Computed values

Within GGA-PBEsol, Pb$_2$Hg$_3$Se$_2$Te$_3$ [C2/m] is found to have a DOS within ~0.2 eV of E$_F$ of 0.261 states/eV per atom.

Within r2SCAN meta-GGA, Ta$_2$Co$_3$Ir$_3$ [Pmmm] is found to have a theoretical band gap with SOC of 0.00 eV.

K$_2$Na$_4$Be$_2$O$_5$ [P4$_2$/mnm] was studied in r2SCAN meta-GGA, where its non-SOC r2SCAN band gap equals 3.17 eV.

Within r²SCAN+DMFT at 600 K with a fixed double counting, paramagnetic, Fe$_4$Pt$_5$ [I4/mmm] is found to have a paramagnetic DMFT band gap of 0.0 eV, a largest DMFT instantaneous on-site magnetic moment (z component) of 2.82 μ_B and a largest long-lived local moment along one axis in paramagnetic DMFT of 2.57 μ_B.

ordered Mg$_{0.25}$Hg$_{0.75}$S [P$\bar{4}$3m] was studied in HSE06 + SOC, where its intrinsic thermopower at 900 K with a scattering rate proportional to the density of states equals -717 μV/K.

Within r2SCAN meta-GGA, Sr$_2$LuSbO$_6$ [C2/m] is found to have a formation energy of -2.95 eV per atom.

Within r2SCAN meta-GGA, chalcopyrite CdSiAs$_2$ is found to have a G of 35 GPa and an E of 89 GPa.

La$_2$AgZn$_3$In$_4$ [P$\bar{4}$m2] was studied in r2SCAN meta-GGA, where its g(E$_F$) equals 0.34 per eV per atom.

Within r2SCAN meta-GGA, Sr$_3$ScNb$_2$O$_9$ [P$\bar{3}$m1] is found to have a g(E$_F$) of 0.23 per eV per atom.

Within r2SCAN meta-GGA, Cs$_2$B$_{12}$H$_{12}$ [Fm$\bar{3}$] is found to have a volume per atom of 13.8 A^3/atom. Experiment gives it a volume of 13.80 Å³/atom (diffraction).

DySBr [Pmmn] was studied in r²SCAN+rVV10, where its occupation n_5d per Dy atom equals 1.8, its occupation n_3p per S atom equals 4.7, its S 3p-band center vs. VBM (occupied states) equals -1.54 eV, its occupation n_4p per Br atom equals 5.4 and its Br 4p-band center vs. VBM (occupied states) equals -1.77 eV.

Cl on O's site in SnTe3O8 [Ia-3] (site 48e at 0.07 0.14 0.6, in the growth that favours it most) was studied in r²SCAN with HSE06 band edges, where its formation energy E$_f$ of the defect with charge +1 for a Fermi level at the top of the valence band equals -1.00 eV, its formation energy E$_f$ of the defect with charge 0 for a Fermi level at the top of the valence band equals 2.34 eV and its formation energy E$_f$ of the defect with charge -1 for a Fermi level at the top of the valence band equals 5.43 eV.

Within r2SCAN meta-GGA, the (100) facet of Co$_4$Al$_3$Si [P4/mmm] (terminated by a half-occupied layer of Co, with Al$_3$Si beneath) is found to have a work function Φ of 4.51 eV.

Within r2SCAN meta-GGA, MgHg$_2$Zn$_2$Se$_5$ [Imm2] is found to have a formation energy of -0.71 eV per atom.

NiPd2Al3 [P4/mmm] was studied in r2SCAN meta-GGA, where its formation energy equals -0.81 eV per atom.

Within r2SCAN meta-GGA, Sr$_3$Mg$_3$Ag$_8$ [Immm] is found to have an absorption cross section per unit volume of a small sphere in water from 400 to 700 nm of 26 μm²/μm³ and an absorption cross section per unit volume of a small sphere in water from 700 to 1350 nm of 3.1 μm²/μm³.

Na4BiSb3Te8 [R-3m] was studied in r²SCAN+rVV10, where its E_above_hull equals 1 meV per atom, its atomisation energy per atom equals 2.78 eV per atom, its theoretical density equals 5.58 g/cm^3 and its ΔH$_f$ (incl. SOC) equals -0.536 eV per atom.

Fe2SbCl8 [C2/m] was studied in r²SCAN+U+rVV10, where its E_above_hull equals 129 meV per atom, its theoretical density equals 2.92 g/cm^3 and its ΔH$_f$ (incl. SOC) equals -0.951 eV per atom.

BaBi$_3$Fe$_3$TiO$_{12}$ [R3] was studied in r²SCAN+U, where its maximum phonon frequency equals 771 cm-1, its highest Γ-point LO phonon wavenumber equals 770 cm-1, its average phonon frequency ⟨ω⟩ equals 303 cm-1, its Debye temperature from the mean phonon frequency equals 582 K, its largest gap in the vibrational density of states (VDOS) equals 34 cm-1 and its zero-point vibrational energy equals 56.4 meV per atom.

Within HSE06 hybrid DFT, C10H14ClMnN5O5 [P-1] is found to have a theoretical VBM–CBM gap of 2.57 eV.

A lanthanum atom occupying a mercury lattice site (LaHg) in ordered Hg$_{0.5}$Zn$_{0.5}$S [Pmn2$_1$] was studied in r²SCAN with HSE06 band edges, where its trap level E$_t$ − E$_v$ (+1/0) equals 1.48 eV and its trap depth E$_c$ − E$_t$ (+1/0) equals 0.01 eV.

Within r2SCAN meta-GGA, ZrAuZn [P$\bar{6}$m2] (remark: metallic, and in good metals electrons carry most of the heat) is found to have a B/G of 2.49, a longitudinal sound velocity of 4.27 km s⁻¹, a S-wave velocity V$_S$ of 2.19 km s⁻¹, a mean sound velocity v$_m$ of 2.45 km s⁻¹, a Debye temperature (Θ$_D$) of 280 K and a minimum lattice thermal conductivity of 0.71 W/m-K.

Within vdW-DF-C09, V5Ir [Cmmm] (at 4 GPa) is found to have a DOS within ~0.2 eV of E$_F$ of 0.769 states/eV per atom.

Within r²SCAN with HSE06 band edges, a fluorine atom occupying a bromine lattice site (FBr) in Cu$_3$P$_4$S$_3$Br$_3$ [Pnma] (Wyckoff position 8d at (0.2, 0.05, 0.84), chemical potentials set by the host's decomposition phases) is found to have a formation energy E$_f$ of the defect with charge 0 for a Fermi level at the top of the valence band of 1.53 eV and a formation energy E$_f$ of the defect with charge -1 for a Fermi level at the top of the valence band of 4.35 eV.